Calculated properties

hexagonal AuYO2 (P63/mmc, No. 194), on the lattice of YAgO2; DFT-PBEsol; bulk modulus 124 GPa
trigonal Be4NbY2S (P3m1, No. 156); DFT-r2SCAN; bulk modulus 80 GPa
antifluorite K2Se; DFT-PBEsol; bulk modulus 17 GPa
hexagonal PtMgGd (P-62m, No. 189); DFT-r2SCAN; bulk modulus 88 GPa
cubic RhMoNbTi (F-43m, No. 216); SevenNet-0 (machine-learned potential); bulk modulus 208 GPa
K4BrF3 (Pm-3m); DFT-PBEsol; bulk modulus 23 GPa
BaBeAlI7 (P1); r2SCAN+rVV10; bulk modulus 11 GPa
tetragonal Al5MoWTi (P4/mmm, No. 123); DFT-PBEsol; bulk modulus 145 GPa
tetragonal AlRu2Ta3 (P4/mmm, No. 123); DFT-PBEsol; bulk modulus 202 GPa
monoclinic HfIn2Cl6 (P21/c, No. 14); r2SCAN+rVV10; bulk modulus 18 GPa
tetragonal ordered Sn0.25Si0.75 (P-4m2, No. 115), +0.75% biaxial strain in the (001) plane; DFT-PBEsol; bulk modulus 73 GPa
hexagonal Laves phase Cr2Ta; DFT-PBE; bulk modulus 243 GPa
KVMoO6 (Cm); r2SCAN+rVV10; bulk modulus 56 GPa
B2 RuV (Pm-3m, No. 221); DFT-PBEsol; bulk modulus 277 GPa
hexagonal Al6NiRu (P-6m2, No. 187); DFT (LDA); bulk modulus 140 GPa
cubic Ca4SeO3 (Pm-3m, No. 221); DFT (LDA); bulk modulus 91 GPa
tetragonal CrHfGe (I4/mmm, No. 139), no spin; DFT-r2SCAN; bulk modulus 170 GPa
cubic BAs (F-43m, No. 216), at 12 GPa; PET-OMAD-S (machine-learned potential); bulk modulus 182 GPa [observed: BAs (zinc blende, F-43m) at ambient pressure: bulk modulus = 148 GPa]
trigonal Al3CuCo (P3m1, No. 156); DFT-r2SCAN; bulk modulus 136 GPa
monoclinic ordered Ba0.5Sr0.5Cd2As2 (C2/m, No. 12); DFT-PBEsol; bulk modulus 52 GPa
Au2Sc3F15 (P-1); r2SCAN+rVV10; bulk modulus 35 GPa
tetragonal Hf2AlRbS6 (P4/mmm, No. 123); SevenNet-l3i5+D3(BJ) (machine-learned potential); bulk modulus 68 GPa
Nb2CAs MAX phase; DFT-PBE; bulk modulus 206 GPa [observed: bulk modulus = 224 GPa (MAX phase)]
Ti3Ru2Os3Be2 (R-3m); DFT-r2SCAN; bulk modulus 242 GPa
HfRuPtSi2 (I-4m2); DFT-PBEsol; bulk modulus 215 GPa
CeHgF6 (Pmn21); DFT-r2SCAN; bulk modulus 85 GPa
tetragonal CrVSi4 (P4/mmm, No. 123); DFT-r2SCAN; bulk modulus 200 GPa
NiCu3 (Pm-3m); DFT-PBEsol; bulk modulus 188 GPa
hexagonal ZrMgS2 (P63/mmc, No. 194), no spin; DFT-r2SCAN; bulk modulus 108 GPa
half-Heusler BiNiY; PET-OMAD-S (machine-learned potential); bulk modulus 87 GPa
rhombohedral In4Pd5Tb (R-3m, No. 166); DFT-PBE; bulk modulus 109 GPa
tetragonal Al2GaN3 (I-4m2, No. 119); PET-OMAD-S (machine-learned potential); bulk modulus 190 GPa